r2SCAN gives AgLaZn2 (#62) a Re εr at 633 nm wavelength of -5.5 and an ε2 at 633 nm of 20.

r2SCAN gives AgAlSe4Zn2 (#121) a specific heat capacity at constant volume cV (T = 298 K) of 0.322 J/(g K).

r²SCAN with HSE06 band edges gives Si on the P site in zuktamrurite (FeP2) (in the growth that favours it most) an E_form at the VBM (q = +1) of 0.69 eV, an E_form at the VBM (q = 0) of 1.10 eV and an E_form at the VBM (q = -1) of 1.79 eV.

r2SCAN predicts that La2MgNi2 (#127) has a reflectance (λ = 450 nm) of 59 %, a reflectance (λ = 550 nm) of 59 %, a reflectance (λ = 633 nm) of 59 % and a reflectance (λ = 650 nm) of 60 %.

r²SCAN+rVV10 gives SbSe2 (R-3m) a B0 of 32 GPa.

r²SCAN+rVV10 predicts that Bi4HoPaSr2 (#10) has a m*_DOS (electrons) of 2.8 mₑ, a conduction band effective density of states Nc at 300 K of 1.2e+20 cm⁻³, a splitting between the lowest and second-lowest conduction bands of 0.01 eV, a hole effective mass mh* of 0.52 mₑ, a hole DOS effective mass of 0.90 mₑ and a valence-band effective DOS at 300 K of 2.1e+19 cm⁻³.

PBEsol gives P substituting for Te in a sheet of InGeTe3 (16.7% P) (remark: doubtful) a WF of 5.21 eV.

r2SCAN gives a (010) slab of LaNiSi2 (#63) (half a layer of La termination above Si) a WF of 2.15 eV.

MACE-MPA-0 (machine-learned potential) gives Ni on the Rh site in C15 LaRh2 (#227) (1 in 16) an energy of substitution of 0.33 eV.

r²SCAN+rVV10 gives Br2Mg2Se (#166) (at 300 K) a phonon frequency below which 50% of the heat is carried for a grain size of 100 nm of 68 cm^-1 and a phonon frequency below which 90% of the heat is carried for a grain size of 100 nm of 135 cm^-1.

WC predicts that Cu2MnZrS4 (Fmm2) (remark: doubtful: it includes the strain energy of another functional's geometry) has a formation energy of -0.77 eV/atom.

r2SCAN predicts that NbMnSi (P4/nmm) has an atomic volume of 14.2 A^3/atom. In experiments on NbMnSi (P-62m), the volume is 14.07 Å³/atom (diffraction).

r²SCAN+rVV10 predicts that As3Ba6N (#148) has a NN Ba–N separation of 2.77 angstrom and a NN Ba–As separation of 3.22 angstrom.

r2SCAN predicts that zircon-type LuO4V has a lowest zone-center optical phonon frequency (negative if imaginary) of 96.90 cm^-1, a one-third of the trace of the high-frequency dielectric tensor of 4.143, a directionally averaged long-wavelength refractive index of 2.035 and a signed birefringence (nε − nω) of 0.179.

r²SCAN+rVV10 predicts that Sc2Se4Sn (#166) has a computed Eg of 0.93 eV.

Boltzmann equation in the hybrid HSE06 predicts that Bi2MgO6Sn (#14) (temperature: 300) has an average lattice thermal conductivity at 300 K (HSE06) of 1.3 W/mK, a lowest directional lattice thermal conductivity at 300 K from the Boltzmann transport equation with HSE06 of 1.26 W/mK, a κL anisotropy (max/min) at 300 K from the HSE06 phonon BTE of 1.10, a mean frequency-normalised phonon linewidth at 300 K from HSE06 Boltzmann transport of 7.35 % and a coherence fraction κC/κL at 300 K (HSE06, BTE) of 44.03 %.

r²SCAN+rVV10 gives P2Se6Zr (#84) a single-crystal elastic constant C11 of 42.7 GPa, a single-crystal elastic constant C12 of 2.3 GPa, a single-crystal elastic constant C13 of 16.7 GPa, a single-crystal elastic constant C33 of 95.9 GPa, a single-crystal elastic constant C44 of 15.6 GPa and a single-crystal elastic constant C66 of 5.8 GPa.

PBEsol ΔSCF, scaled to measurement predicts that GdI4Na (#10) has an estimated lowest 4f→5d absorption energy of Ce³⁺ of 3.09 eV.

r²SCAN+rVV10 predicts that C13H9NO3 (P-1) has a mean Bader effective charge QB of C of 0.30 e, a mean Bader effective charge QB of O of -1.19 e and a mean Bader effective charge QB of N of -1.28 e.

HSE06+SOC gives n-type conduction in antiperovskite OSnSr3 a S (300 K, doping 1e+18 cm⁻³) of -76 uV/K, a S (300 K, doping 1e+19 cm⁻³) of -98 uV/K and a S (300 K, doping 1e+20 cm⁻³) of -46 uV/K.

r²SCAN+rVV10 gives AuBrORb4 (#107) an EFG Vzz (O) of 1.62 ×10²¹ V/m², an O-site field-gradient asymmetry parameter of 0.00, an O quadrupolar coupling constant CQ (absolute value) of 1.00 MHz, a highest-frequency O NQR line of 0.301 MHz, an EFG Vzz (Br) of -2.67 ×10²¹ V/m² and a Br-site field-gradient asymmetry parameter of 0.00.

r²SCAN+U gives AcMoO8P2 (#147) a local magnetic moment on Mo of 1.78 μB.

r²SCAN+rVV10 predicts that aluminum arsenide (100)/indium arsenide (110) has an ideal work of separation (W_sep) of 1.02 J m-2, a minimum interfacial distance of 2.43 angstrom and an interface dipole (ID) of 0.866 eV.

r2SCAN gives CaIn4O8Sc (#160) a Re εr at 633 nm wavelength of 2.0 and an ε2 at 633 nm of 0.55.